First-principles data

MgZn3S4 [I-42m] / r2SCAN / band gap at 300 K in r2SCAN 2.73 eV; vs experiment: Zn0.75Mg0.25S (alloy, P63mc): band gap = 3.95 eV (film, 300 K, optical transmission)